formula & method & unit cell volume \\
\hline
PbTe (altaite, Fm-3m, Z = 4, synthetic material, X-ray diffraction) & experiment & 267 Å³, or 33.37 Å³ per atom \\
TlGd3C (cubic antiperovskite, Pm-3m, 5 atoms per cell) & experiment & 120.9 Å³, or 24.18 Å³ per atom \\
ErFe4B (P6/mmm, 12 atoms per cell, diffraction) & experiment & 153.2 Å³, or 12.77 Å³ per atom \\
ZnS (3C, F-43m, Z = 4) & experiment & 158.5 Å³, or 19.81 Å³ per atom \\
Ho4Rh7Ge6 (U4Re7Si6 type, Im-3m, 34 atoms per cell) & experiment & 572.8 Å³, or 16.85 Å³ per atom \\
Zn2Hg2H2S2O11 (Pbcm, 76 atoms per cell, diffraction) & experiment & 894.8 Å³, or 11.77 Å³ per atom \\
LiNiO2 (layered R-3m, R-3m, hexagonal axes, 12 atoms per cell, powder, hexagonal setting, XRD Rietveld refinement) & experiment & 101.9 Å³, or 8.49 Å³ per atom \\
PrFe4P12 (Im-3, 34 atoms per cell, X-ray diffraction) & experiment & 477.3 Å³, or 14.04 Å³ per atom \\
CaSm2(SF2)2 (I4/mmm, 18 atoms per cell, diffraction) & experiment & 295.2 Å³, or 16.40 Å³ per atom \\
K3Sb2N2O6F7 (C2/m, Z = 2, diffraction) & experiment & 612.3 Å³, or 15.31 Å³ per atom \\
Bi2Se2Te (skippenite, R-3m, hexagonal axes, Z = 3) & experiment & 441.3 Å³, or 29.42 Å³ per atom \\
Rb2LiVF6 (cubic elpasolite, Fm-3m, Z = 4, high-pressure form) & experiment & 561.1 Å³, or 14.03 Å³ per atom \\
CuP2H7C2NO6 (P21/c, 76 atoms per cell, diffraction) & experiment & 722 Å³, or 9.50 Å³ per atom \\
UO3 (α, P-3m1, Z = 1) & experiment & 56.92 Å³, or 14.23 Å³ per atom \\
Ge3Bi4O12 (I-43d, Z = 4, diffraction) & experiment & 1157 Å³, or 15.22 Å³ per atom \\
NH5CdC3O2S (P212121, 52 atoms per cell, 150 K, diffraction) & experiment & 509.5 Å³, or 9.80 Å³ per atom \\
CdHg2SO6 (P-1, 20 atoms per cell, diffraction) & experiment & 291.9 Å³, or 14.59 Å³ per atom \\
Mn3V2O8 (Cmce, Z = 4, diffraction) & experiment & 623.4 Å³, or 11.99 Å³ per atom \\
Eu3Ni4Ga4 (Na3Pt4Ge4 type, I-43m, 22 atoms per cell) & experiment & 422 Å³, or 19.18 Å³ per atom \\
V2O5 (Pmmn, Z = 2, diffraction) & experiment & 180.7 Å³, or 12.91 Å³ per atom \\
YbSe (Fm-3m, 8 atoms per cell, diffraction) & experiment & 202 Å³, or 25.24 Å³ per atom \\
K3Ta3Si2O13 (P-62m, Z = 2, diffraction) & experiment & 560.4 Å³, or 13.34 Å³ per atom \\
CuTlS2 (chalcopyrite, I-42d, Z = 4, 298 K) & experiment & 347.8 Å³, or 21.74 Å³ per atom \\
HgBa2Ca2Cu3O8 (P4/mmm, Z = 1) & experiment & 233.2 Å³, or 14.57 Å³ per atom \\
Sr3B2S6 (C2/c, Z = 4, diffraction) & experiment & 1014 Å³, or 23.05 Å³ per atom \\
C8H3F5N (P-1, 34 atoms per cell, 153 K, diffraction) & experiment & 376.3 Å³, or 11.07 Å³ per atom \\
HfB2 (P6/mmm, 3 atoms per cell, powder) & experiment & 29.71 Å³, or 9.90 Å³ per atom \\
NaZnBi (P4/nmm, Z = 2, single crystal, single-crystal X-ray diffraction) & experiment & 154.6 Å³, or 25.77 Å³ per atom \\
Ce3Pd20Si6 (Fm-3m, 116 atoms per cell, polycrystal) & experiment & 1852 Å³, or 15.96 Å³ per atom \\
Ca2MgSi2O7 (P-421m, 24 atoms per cell, diffraction) & experiment & 307.3 Å³, or 12.81 Å³ per atom \\
HoFeO3 (Pnma, Z = 4, diffraction) & experiment & 224.3 Å³, or 11.22 Å³ per atom \\
Rb2LiTbCl6 (elpasolite (cubic K2NaAlF6 type), Fm-3m, Z = 4, powder X-ray diffraction) & experiment & 1118 Å³, or 27.94 Å³ per atom \\